Crystal; Space group; System; Theory; Result; experimental value
(001) orthorhombic BaI2 surface; Pnma; slab thickness = 10.6 Å; SevenNet-0 (machine-learned potential); surface energy per unit area 0.04 J m⁻²; -
PtNiCuAl3; P4mm; (110) surface, 8.4 Å film; LDA; calculated band-gap energy 0.00 eV; -
Li5Co3As4; P-42m; -; r2SCAN; "largest atom-resolved magnetic moment 1.39 μB; saturation magnetization 0.18 T; absolute spin polarisation at the Fermi level 5 %; min(E_non-FM) − E_FM 7 meV per magnetic atom"; -
fluorite-type HgF2; -; -; HSE06; calculated band-gap energy 2.88 eV; -
Cs2PbCuBr6; Fm-3m; -; PET-OMat-S (machine-learned potential); bulk modulus B_0 24 GPa; -
Zr6Pd11; C2/m; interstitial hydrogen atom; r2SCAN; "interstitial hydrogen binding energy 0.39 eV; change in cell volume induced by one extra hydrogen atom 3.5 Å3; difference in total cell magnetic moment (with minus without one interstitial H atom) 0.00 μB"; -
MgZn2Se2Te; P3m1; -; PET-OMAD-S (machine-learned potential); bulk modulus B_0 51 GPa; -
Gd3Nb2N6; I4/mmm; -; r2SCAN; bulk modulus B_0 179 GPa; -
zinc-blende GaSb; -; under 3 GPa; B3PW91; calculated min. direct gap 1.477 eV; GaSb (zincblende, F-43m) at ambient pressure: band gap 0.7 eV (300 K)
RbPd2HgTl; I-4m2; -; r2SCAN; total magnetic moment per atom 0.00 μB/atom; -
K4H2Cl; R-3m; -; r2SCAN+rVV10; volume per atom 30.9 A^3/atom; -
Ba2Cd; I4/mmm; -; PBEsol; intrinsic resistivity at 300 K 41.0 μΩ-cm; -
BaCa2Bi2; Pnma; -; r2SCAN+rVV10; total magnetic moment per atom 0.00 μB/atom; -
KCu3S2; P-3m1; -; r2SCAN+rVV10; formation energy from the elements -0.56 eV per atom; -
RuZnSn4; I4/mcm; -; r2SCAN; "mass per unit volume 8.48 g/cm³; decomposition energy (negative if stable) 32 meV per atom; crystal binding energy relative to isolated atoms 3.54 eV per atom; DOS(E_F) 0.24 per eV per atom"; -
LuI3; R-3; -; r2SCAN+D4; calculated band-gap energy 3.44 eV; band gap 4.2 eV
Tl2Cu9Se6; P4/mmm; -; r2SCAN+rVV10; "mass per unit volume 7.80 g/cm³; decomposition energy (negative if stable) 50 meV per atom; crystal binding energy relative to isolated atoms 3.60 eV per atom; DOS(E_F) 0.32 per eV per atom"; -
Rb2CaSnPo4; I-42m; -; r2SCAN+rVV10; volume per atom 39.6 A^3/atom; -
chalcopyrite CuGaSe2; -; -; r2SCAN+rVV10; "elastic shear modulus 32 GPa; Young's modulus 84 GPa"; -
Na3Hg6Sn4F23; P1; -; HSE06; calculated direct gap E_g^dir 3.61 eV; -
CoCuAl2; Fm-3m; -; PBEsol; "mass per unit volume 6.080 g/cm³; average nearest-neighbor distance 2.501 Å; lattice constant a 5.777 Å; mean distance d_avg of the 8 nearest atoms from the Co site 2.501 Å"; -
Rb2Ti3O7; R-3m; -; PBEsol; calculated direct gap E_g^dir 2.72 eV; -
Ca2YSi4; P-4m2; -; r2SCAN; "mass per unit volume 3.12 g/cm³; crystal binding energy relative to isolated atoms 4.44 eV per atom; DOS(E_F) 0.41 per eV per atom"; -
La2Be2O5; C2/c; -; r2SCAN; volume per atom 11.4 A^3/atom; -
LiReO4; P6_422; -; PBE; volume per atom 21.1 A^3/atom; LiReO4 (P-1): volume 14.47 Å³/atom (diffraction)
TaFeSi; Pnma; transition: Néel; PBE force theorem, Monte Carlo; antiferromagnetic ordering temperature T_N (force theorem) 349 K; -
In3P2As; I-4m2; -; PBEsol; "lowest zone-center optical phonon frequency (negative if imaginary) 54.13 cm-1; average κ_L at room temperature 32.12 W/(m K); κ_ph(300 K) perpendicular to the c axis 35.49 W/(m K); mean κ_lat of the monoisotopic crystal at room temperature 32.24 W/(m K)"; -
Hf2AgCd; P4/nmm; -; r2SCAN; calculated band-gap energy 0.00 eV; -
BaLa4Sb4Se; I4/mmm; -; r2SCAN; "mass per unit volume 5.87 g/cm³; decomposition energy (negative if stable) 28 meV per atom; crystal binding energy relative to isolated atoms 4.72 eV per atom; DOS(E_F) 0.021 per eV per atom"; -
Mo2ReGaGe5; I4mm; -; r2SCAN; volume per atom 14.8 A^3/atom; -
KCu2VS4; P-42m; -; PBE; "mass per unit volume 2.66 g/cm³; decomposition energy (negative if stable) 31 meV per atom; crystal binding energy relative to isolated atoms 4.00 eV per atom"; -
anatase HfO2; I41/amd; -; HSE06; formation energy from the elements -3.63 eV per atom; HfO2 (monoclinic, P21/c): formation enthalpy -1144.7 kJ/mol (298 K)